Simulation summary

According to r2SCAN, LiLa2AuO2S2 (P-4m2) (remark: without LO-TO splitting) has a highest zone-center phonon of 466 cm⁻¹. At the PET-MAD-S 1.6+D3(BJ) (machine-learned potential) level, CO2 (carbon dioxide) (P42/mnm) (at a pressure of 4 GPa) (remark: without LO-TO splitting) shows a highest zone-center phonon of 2310 cm⁻¹. Experiment gives CO2 (alpha-CO2 (cubic), Pa-3) a highest zone-centre phonon of 2344 cm⁻¹ (film, 65 K, infrared transmission spectroscopy). At the PET-OMAD-S (machine-learned potential) level, Mg3PtAl3Ge2 (P-62m) (remark: without LO-TO splitting) shows a highest zone-center phonon of 344 cm⁻¹. According to r2SCAN, LSO (LSO) (remark: without LO-TO splitting) has a highest zone-center phonon of 1005 cm⁻¹. At the PET-MAD-S 1.6 (machine-learned potential) level, YScS (P4/nmm) (remark: without LO-TO splitting) shows a highest zone-center phonon of 343 cm⁻¹. According to r2SCAN, Y2ZrO5 (Cmcm) (remark: without LO-TO splitting) has a highest zone-center phonon of 704 cm⁻¹. At the optB86b-vdW level, L12 Pt3Al ((110)-plane biaxial strain: +1.6%) (remark: without LO-TO splitting) shows a highest zone-center phonon of 211 cm⁻¹. According to r2SCAN+rVV10, MoN2F4 (P-1) (-0.8% uniaxial strain along [100]) (remark: without LO-TO splitting) has a highest zone-center phonon of 2417 cm⁻¹. At the PBEsol level, In3AuBi4 (I-42m) (remark: without LO-TO splitting) shows a highest zone-center phonon of 141 cm⁻¹. At the PET-OMat-S (machine-learned potential) level, Zr2RuRh (Fm-3m) (remark: without LO-TO splitting) shows a highest zone-center phonon of 194 cm⁻¹. According to r2SCAN, Ca3Hf2PbO9 (P-3m1) (remark: without LO-TO splitting) has a highest zone-center phonon of 851 cm⁻¹. At the PET-OMat-S (machine-learned potential) level, HgCdZn6Se8 (P-42m) (remark: without LO-TO splitting) shows a highest zone-center phonon of 216 cm⁻¹.